formula	space group	case	theory	remark	result	experiment
zinc-blende cadmium sulfide	F4̄3m	at 1 GPa	PBEsol	-	average κ_L at 300 K 14.18 W/(m·K); average κ_L at 300 K (isotopically pure) 14.96 W/(m·K)	CdS (P63mc) at ambient pressure: thermal conductivity = 0.2 W/(cm K) (300 K)
hafnium iridium hydride HfIrH	Cmcm	no spin	r2SCAN	-	theoretical density 16.04 g/cc; cohesive energy (E_coh) 5.92 eV atom⁻¹; Fermi-level density of states 0.345 per eV per atom	-
K₂Cd₃Tl intermetallic	R3̄m	-	r2SCAN	-	theoretical density 5.66 g/cc; ΔE vs. competing phases 37 meV per atom; cohesive energy (E_coh) 1.26 eV atom⁻¹; Fermi-level density of states 0.44 per eV per atom	-
calcium indium fluoride CaInF₃	R3m	-	r2SCAN, of the electrons alone, at long wavelengths	-	index of refraction 1.753; birefringence δ 0.019	-
rhodium tin sulfide RhSnS	P2₁/c	-	r2SCAN	-	magnetic moment 0.0 Bohr magnetons per atom	-
TiV₂CN₂	P6̄m2	-	PBE	-	near-Fermi-level density of states (DOS, window half-width ≈ 0.2 eV) 0.619 states/eV per atom; spin polarisation in the vicinity of the Fermi level -12.20 %; maximum site-projected spin moment 0.567 Bohr magnetons	-
KCuO₂ (potassium cuprate(III))	Cmcm	-	HSE06	-	computed band gap E_g 3.0 eV	-
GeS (germanium monosulfide)	R3m	-	r2SCAN, of the electrons alone, at long wavelengths	-	index of refraction 2.514; birefringence δ 0.712	GeS (Pnma): refractive index = 3.267 (at 589 nm)
L12 TaCo₃	Pm3̄m	-1% uniaxial strain along [001]	r2SCAN	-	near-Fermi-level density of states (DOS, window half-width ≈ 0.2 eV) 0.685 states/eV per atom; Fermi velocity averaged over the Fermi surface 3.033 10⁵ m/s; Drude plasma energy ħω_p averaged over directions 4.433 eV; Drude plasma frequency for light polarized in the basal plane 4.465 eV; c-axis Drude plasma frequency 4.369 eV; direction-averaged resistivity scaling figure of merit (ρ_0λ) 10.78 10⁻¹⁶ Ω m²	-
Na₆MgSe₃S	P6₃mc	gap: HSE06, wavelength: 589, thickness: 500	an independent-particle absorption spectrum (r2SCAN+rVV10, shifted to HSE06's gap)	-	Abbe number 14.2	-
Na3BaLaO4	Cm	element: Na, temperature: 600, vacancies: 2	PET-MAD, by classical dynamics	-	log₁₀ σ_Na (ionic, 600 K, 2% of Na sites vacant, universal-potential MD, value or upper limit) -1.13 S/cm	-
NiAgAl2	C2/m	(010) surface, 5.7 Å film	vdW-DF	-	near-Fermi-level density of states (DOS, window half-width ≈ 0.2 eV) 0.559 states/eV per atom	-
rubidium tantalum oxide Rb₃TaO₄	Cmc2₁	-	r2SCAN+rVV10	-	heat of formation -2.4 eV atom⁻¹	-
WNbMo2	Fm-3m	-	MACE-MPA-0 (machine-learned potential)	-	arithmetic mean of the Voigt and Reuss shear moduli 122.5 GPa; E_Hill 325.6 GPa; C11 570.5 GPa; C12 190.7 GPa; C44 90.65 GPa; Voigt-Reuss-Hill Poisson ratio ν_VRH 0.329	-
zinc gold rhodium oxide ZnAu₂RhO₄	P2/m	compare: mixture	PBE against the same mixture	-	PBE decomposition energy E_d (compound minus competing-phase mixture) 17 meV per atom	-
w-boron nitride	P6₃mc	-	PBE	without LO-TO splitting	maximum zone-center phonon frequency (no LO-TO splitting) 1110 cm⁻¹	BN (hexagonal, AA' stacking, P63/mmc): highest zone-centre phonon = 1367 cm⁻¹ (infrared spectroscopy)